Computed values

At the r²SCAN level, W2NiB2 (space group Immm) shows a per-atom electron population of the occupied W(5d) states of 4.9, a band center ε_5d − E$_F$ of occupied W states of -3.98 eV, a per-atom electron population of the occupied Ni(3d) states of 8.7, a band center ε_3d − E$_F$ of occupied Ni states of -3.06 eV, a per-atom electron population of the occupied B(2p) states of 2.6 and a band center ε_2p − E$_F$ of occupied B states of -5.42 eV.
At the DSH level, perfluoronaphthalene (C$_{10}$F$_8$) (P = 0.5 GPa) shows a calculated lowest direct band-gap energy E$_{dir}$ of 5.872 eV.
At the rVV10 level, Rb$_2$Ag$_2$TiSe$_4$ (space group C222) shows a volume per atom of 29 Å³ per atom.
According to r2SCAN+rVV10 with HSE06 band edges, As on S's site in AlPS4 (space group P-42c) (in the growth that favours it most) has a formation energy (charge +1, Fermi level at VBM) of 0.98 eV, a formation energy (charge 0, Fermi level at VBM) of 1.90 eV and a formation energy (charge -1, Fermi level at VBM) of 4.03 eV.
According to HSE06, ZnNi2O4 (space group I41/a) has a calculated E$_g$^dir of 2.14 eV.
According to r2SCANh, orthorhombic Al$_2$W$_3$O$_{12}$ has a volume per atom of 15 Å³ per atom.
At the HSE06 level, Y2RuCo3 (space group R-3m) (on the lattice of Sc2RuCo3) shows a magnetic moment per atom of 0.8 μB/atom.
According to PET-OMat-S (machine-learned potential), In2BNAs2 (space group Cm) has a lowest ω$_{opt}$(Γ) (< 0 if imaginary) of 56.83 cm^-1.
At the r2SCAN+rVV10 level, CrSbS$_3$ (space group Pnma) shows a 11 component of the elastic stiffness tensor in Voigt notation of 66.4 GPa, a 12 component of the elastic stiffness tensor in Voigt notation of 37.2 GPa, a 13 component of the elastic stiffness tensor in Voigt notation of 28.5 GPa, a 22 component of the elastic stiffness tensor in Voigt notation of 137 GPa, a 23 component of the elastic stiffness tensor in Voigt notation of 26.0 GPa and a 33 component of the elastic stiffness tensor in Voigt notation of 74.9 GPa.
At the PBEsol level, Ga$_4$SiGeSe$_2$ (space group I$\bar{4}$) shows a hole eff. mass (directional harmonic avg.) of 0.113 m0, a Voigt–Reuss–Hill shear modulus of 32.37 GPa, a Hill-averaged Young's modulus of 82.54 GPa, a highest Γ-point phonon frequency of the simulation cell of 390.2 cm^-1, a mixing enthalpy with respect to I$\bar{4}$2d Ga$_2$GeSe and I$\bar{4}$2d Ga$_2$SiSe of 0.328 meV atom⁻¹ and a Poisson's ratio (Hill) of 0.275.
According to r²SCAN, BaPdIn$_2$Ge (space group I4mm) (remark: metallic, and in good metals electrons carry most of the heat) has a Pugh's ratio B/G of 2.13, a longitudinal elastic wave velocity (v$_l$) of 3.72 km/s, a S-wave velocity V$_S$ of 2.00 km/s, a v$_m$ of 2.23 km/s, a characteristic Debye temperature Θ of 227 K and a κ$_{min}$ of 0.50 W m-1 K-1.
At the r2SCAN+SOC level, holes in the valence band of ScCuGe (space group P$\bar{6}$2m) (remark: The undoped crystal's own electrons and holes change the coefficient by 10 μV/K or more up to 10²¹ per cm³ at 300 K, up to 10²¹ at 600 K and up to 10²¹ at 900 K, and the second set's often at heavier doping and lower temperature too. Those values, of which some even have their sign reversed, hang on the overlap, and on giving electrons and holes the same relaxation time. r2SCAN can close a real gap. HSE06 gives these bands no gap) shows a thermoelectric power at 600 K and a carrier density of 1e+18 cm⁻³ of -15 μV K⁻¹, a thermoelectric power at 600 K and a carrier density of 1e+19 cm⁻³ of -15 μV K⁻¹, a thermoelectric power at 600 K and a carrier density of 1e+20 cm⁻³ of -15 μV K⁻¹ and a thermoelectric power at 600 K and a carrier density of 1e+21 cm⁻³ of 7 μV K⁻¹.
According to r2SCAN shifted to the HSE06 gap, KLaTiO4 (space group P4/nmm) has a RI (long-wavelength limit) of 2.00, an optical dielectric constant of 4.01, an index of refraction at 589 nm of 2.05, a static electronic birefringence of 0.066, a birefringence at 589 nm of 0.065 and a V-number of 32.
According to r2SCAN+SOC, CaPb$_2$Cl$_6$ (space group P4$_2$/mnm) has a spin splitting ΔE$_{VB}$ of 0.00 meV, a valence-band spin-splitting strength α$_v$ of 0.00 eV Å, a spin-splitting energy ΔE (CB) of 0.00 meV and a spin-splitting coefficient α$_{CB}$ of 0.00 eV Å.
According to r2SCAN+SOC, holes in the valence band of SrTiSiO$_5$ (space group C2/c) has a thermoelectric power at 300 K and a carrier density of 1e+18 cm⁻³ of 696 μV K⁻¹, a thermoelectric power at 300 K and a carrier density of 1e+19 cm⁻³ of 498 μV K⁻¹, a thermoelectric power at 300 K and a carrier density of 1e+20 cm⁻³ of 305 μV K⁻¹ and a thermoelectric power at 300 K and a carrier density of 1e+21 cm⁻³ of 139 μV K⁻¹.
According to rev-vdW-DF2, a Sn atom occupying a Ge lattice site (Sn$_\text{Ge}$) (4-fold site) in La$_2$Rh$_4$ZnGe$_3$ (space group C222) (on 1 of 9 sublattice sites) has a density of states within about 0.4 eV of the Fermi energy of 0.614 states/eV per atom.
At the r2SCAN+U+rVV10 level, TlAgMn2Br6 (space group C2/c) shows an avg. Bader charge (Tl) of 0.70 e, an avg. Bader charge (Ag) of 0.51 e, an avg. Bader charge (Mn) of 1.32 e and an avg. Bader charge (Br) of -0.64 e.
According to r²SCAN, Nb3Mo5 (space group Im-3m) has an electron-phonon coupling parameter λ$_{ep}$ of 0.26, a proportion of the total e-ph coupling strength λ carried by the three lowest-lying branches of 16 %, a SC transition temperature (Tc) of 0.00 K, an anisotropic superconducting transition temperature of 0.00 K, a Sommerfeld constant γ including the electron-phonon factor (1 + λ) of 12 mJ/(K² mol of formula units) and a total DOS at the Fermi level (both spins) of 0.50 per eV per atom.
At the r2SCAN shifted to the HSE06 gap level, K$_3$Zn$_2$PdF$_9$ (space group P$\bar{3}$m1) shows a RI (long-wavelength limit) of 1.54, an optical dielectric constant of 2.38, an index of refraction at 589 nm of 1.56, a static electronic birefringence of 0.013, a birefringence at 589 nm of 0.020 and a V-number of 35.
At the r2SCAN+U+rVV10 level, Fe$_2$ICl$_6$ (space group C2/c) shows a magnitude of the spin contribution to the iron magnetic moment in the presence of SOC of 3.82 Bohr magnetons.
According to r2SCAN+U, ZnWF6 (space group R-3) has a volume per atom of 13 Å³ per atom.
According to G0W0 and the Wannier-Mott model, for the lowest exciton, which may be dark or indirect, AgCd2GaS4 (space group Pmn21) (on the r2SCAN structure) (remark: with the binding by the Wannier–Mott model) has a calculated optical gap of 2.36 eV. Experiment gives it a band gap of 2.28 eV (single crystal, 297 K, optical absorption edge).
According to r²SCAN, La$_3$Pt$_4$Ga$_4$ (space group Immm) has a per-atom electron population of the occupied Ga(4s) states of 1.1, a band center ε_4s − E$_F$ of occupied Ga states of -6.61 eV, a per-atom electron population of the occupied Ga(4p) states of 2.1 and a band center ε_4p − E$_F$ of occupied Ga states of -3.13 eV.
At the r²SCAN level, the (112) face of TcCo$_2$Ga$_4$ (space group P4/mmm) shows a work function of 4.7 eV.
At the HSEsol level, ZnSO4·7H2O (space group P212121) shows a bulk elastic modulus of 29 GPa.
At the r²SCAN level, LaCu$_2$P$_2$ (space group I4/mmm) shows a lowest ω$_{opt}$(Γ) (< 0 if imaginary) of 103.4 cm^-1, an ab-plane electron-phonon resistivity at 300 K of 38.03 μΩ·cm, a 300 K lattice-scattering resistivity along c of 22.50 μΩ·cm, an electron-phonon coupling constant λ of 0.466 and a 300 K electron mean free path of 5.880 nm.
According to r²SCAN, MgNiRh$_4$Ga$_2$ (space group P4/mmm) has an unscreened Drude plasma energy of 4.09 eV, a lowest unscreened intraband plasma energy over electric-field directions of 3.81 eV, a lowest plasmon energy ħω_pl of 17.28 eV, a plasmonic figure of merit −ε′/ε″ at 633 nm of 0.08, a percentage of solar radiation absorbed by an opaque slab of 41 % and a visible light transmittance of a 10 nm film of 20 %.
According to r²SCAN, a neutral H monovacancy (V$_\text{H}$) in NdHO (space group P4/nmm) (in the hydrogen-rich limit) has a defect formation energy without geometry optimisation of 1.67 eV.
At the HSE06 level, MnHfO3 (space group R-3) shows a conduction-band effective mass of 0.44 m0.
At the rev-vdW-DF2 level, Sb$_2$Te (space group C2/m) shows a theoretical density of 6.40 g/cm3 and a total density of states (TDOS) at E$_F$ of 0.26 per eV per atom.
According to r2SCAN+rVV10, Cr$_2$TiSe$_6$ (space group C2/m) has a 46 component of the elastic stiffness tensor in Voigt notation of 14.1 GPa.
According to PBEsol, GaAl$_3$PSb$_3$ (space group R3m) has a C33 of 115.8 GPa, a C44 of 27.27 GPa, a Poisson's ratio (Hill) of 0.277, a hardness (Vickers, empirical estimate) of 4.527 GPa, a longitudinal sound velocity v$_l$ (polycrystalline) of 4.794 km/s and a polycrystalline shear wave velocity of 2.664 km/s.